Simulation summary

[r²SCAN] Ti2InN (P63/mmc): modulus of rigidity = 94.8 GPa, Young's modulus (Y) = 235 GPa
[r²SCAN+rVV10] Li2Pt(OH)6 (R-3): mass per unit volume = 4.61 g/cm³, formation energy ΔE_cp relative to the most competing phases = 14 meV per atom, cohesive energy E_c = 3.95 eV atom⁻¹
[r²SCAN+rVV10] KLaGeS4 (P21): V/N = 26.2 A^3/atom
[GGA-PBEsol] zinc-blende LiBr: V/N = 24.5 A^3/atom [measured: LiBr (Fm-3m): volume = 20.81 Å³/atom (diffraction)]
[r²SCAN] U3Fe2Si7 (110) surface (Cmmm): surface formation energy = 1.57 J m-2
[HSE06] ThPSe (P2_1/c): theoretical E_gap = 0.00 eV
[r²SCAN] LiCuO2 (C2/m): mass per unit volume = 4.58 g/cm³, formation energy ΔE_cp relative to the most competing phases = 26 meV per atom, cohesive energy E_c = 4.04 eV atom⁻¹
[r²SCAN+rVV10] RbTlNi3S4 (Cmmm): mass per unit volume = 5.26 g/cm³, formation energy ΔE_cp relative to the most competing phases = 8 meV per atom, cohesive energy E_c = 4.03 eV atom⁻¹
[GGA-PBEsol] A-La2O3, (0001) biaxial strain, ε = -2.4%: frequency of the lowest Γ-point optical mode (negative values denote imaginary frequencies) = 103.6 cm^-1, average κ_L at 300 K = 5.176 W m-1 K-1, basal-plane (⊥ c) lattice thermal conductivity at T = 300 K = 5.344 W m-1 K-1, lattice thermal conductivity κ_L along c at 300 K = 4.841 W m-1 K-1, directionally averaged lattice thermal conductivity at 300 K without isotope scattering = 5.178 W m-1 K-1
[r²SCAN+rVV10] TlSn2F7 (P312): heat of formation = -2.29 eV atom⁻¹
[r²SCAN+rVV10] EuSbS2F (P4/nmm): heat of formation = -1.98 eV atom⁻¹
[PBE+D3(BJ)] 1T-HfS2, atomically thin sheet, layer count 3: cleavage energy = 0.41 J m-2
[r²SCAN] La7CoI12 (P-1): V/N = 42.6 A^3/atom
[r²SCAN+rVV10] Hg2SO4 (C2/c): V/N = 17.3 A^3/atom [measured: Hg2SO4 (P2/c): volume = 16.59 Å³/atom (295 K, diffraction)]
[linear response in PBEsol] LaPtSn (P-62m): λ = 0.18
[r²SCAN] Hf3HgN (Pm-3m): theoretical E_gap = 0.00 eV